Calculated properties

evGW@r2SCAN predicts that the sodium silver fluoride NaAgF6 in R-3, no. 148 (ε_[1-100] = +1%, uniaxial) has a calculated band gap of 6.79 eV.

r²SCAN predicts that reidite (ZrSiO4) has a calculated band gap of 4.75 eV. Experiment gives ZrSiO4 (phase not stated) a band gap of 6.5 eV.

PBE0 gives the magnesium beryllium telluride MgBeTe2 in I-42d, no. 122 a calculated band gap of 3.50 eV.

HSE06 gives C14H18N2O3S in P-1, no. 2 a calculated band gap of 3.60 eV.

HSEsol predicts that Mn2Co3NiAu2N in Fmm2, no. 42 has a calculated band gap of 0.00 eV.

sX-LDA predicts that ordered BeSiP1.5As0.5 in C2, no. 5 has a calculated band gap of 1.32 eV.

HSE06 gives ZnO in P3m1 (+2.4% uniaxial strain along [11-20]) a calculated band gap of 2.37 eV. In the lab, unstrained ZnO (P63mc) shows a band gap of 3.2 eV (300 K).

PBE0 gives foordite SnNb2O6 (biaxially strained by +1.5% in the (001) plane) a calculated band gap of 3.25 eV. In the lab, unstrained SnNb2O6 (C2/c) shows a band gap of 2.3 eV.

HSE06 gives the aluminum chromium selenide AlCr2Se4 in Fd-3m, no. 227 a calculated band gap of 0.00 eV.

r2SCAN+U gives Sr7CaCo3Fe5O24 in Cm, no. 8 a calculated band gap of 0.00 eV.

PBEsol+DMFT predicts that a (100)-oriented surface of LaCoPO in P4/nmm, no. 129 (t_film = 5.8 Å) has a calculated band gap of 0.00 eV. As measured, bulk LaCoPO (P4/nmm) has a band gap of 0 eV (metallic, no gap).

WC gives the magnesium manganese bromide MgMnBr6 in P312, no. 149 a calculated band gap of 0.39 eV.

DD-RSH-CAM predicts that the lithium ruthenium fluoride LiRuF6 in P312, no. 149 (biaxially strained by +2.4% in the (0001) plane) has a calculated band gap of 7.83 eV.

HSE06 gives orthorhombic BiTaO4 a calculated band gap of 4.54 eV. As measured, BiTaO4 (phase not stated) has a band gap of 2.7 eV.

HSE06 predicts that the bismuth molybdenum nitride BiMoN3 in C2/c, no. 15 has a calculated band gap of 1.20 eV.

HSE06 gives KFe3(HPO4)2(H2PO4)F2 in C2/c, no. 15 a calculated band gap of 3.84 eV.

HSE06 predicts that ordered Sc0.5In0.5WN3 in Pm, no. 6 ((100) biaxial strain, ε_∥ = -3%, ε_⊥ = 0) has a calculated band gap of 2.51 eV.

r²SCAN gives the platinum aluminum fluoride PtAlF6 in C2/m, no. 12 a calculated band gap of 0.00 eV.

HSE06 predicts that EuMnSbF in P4/nmm has a calculated band gap of 1.28 eV.

HSE06 predicts that K2LiAlCl6 in Fm-3m has a calculated band gap of 5.53 eV.

HSE06 gives a random alloy of CdSi0.375Ge0.625P2 in I-42d, no. 122 a calculated band gap of 2.02 eV.

HSE06 predicts that the sodium scandium neptunium selenide Na3Sc2NpSe6 in C2/m, no. 12 has a calculated band gap of 1.79 eV.

BEEF-vdW predicts that the titanium niobium selenide TiNbSe4 in C2/m, no. 12 has a calculated band gap of 0.00 eV.

HSE06 predicts that Ti2Co in I4/mmm (at 2 GPa) has a calculated band gap of 0.00 eV. In experiments on Ti2Co (Fd-3m) at ambient pressure, the band gap is 0 eV (a metal, no gap).